formula & space group & system & expt. & theory & remark & maximum zone-center phonon frequency (no LO-TO splitting) [cm-1] \\
\hline
ZrSiS & No. 129 & +1.6% (110) biaxial strain & unstrained ZrSiS (tetragonal PbFCl-type, P4/nmm): highest zone-centre phonon 347 cm⁻¹ (single crystal, 300 K, Raman spectroscopy) & PW91 & without LO-TO splitting & 353 \\
hexagonal NiSb & - & pressure: 10 GPa & - & PET-OMat-S (machine-learned potential) & without LO-TO splitting & 303 \\
hexagonal Na3P & - & under biaxial strain of +2% in the (0001) plane, other dimensions fixed & - & PET-MAD-S 1.6 (machine-learned potential) & without LO-TO splitting & 230 \\
Mn3Co3Si2 & P-4m2 & - & - & PET-OMat-S (machine-learned potential) & without LO-TO splitting & 349 \\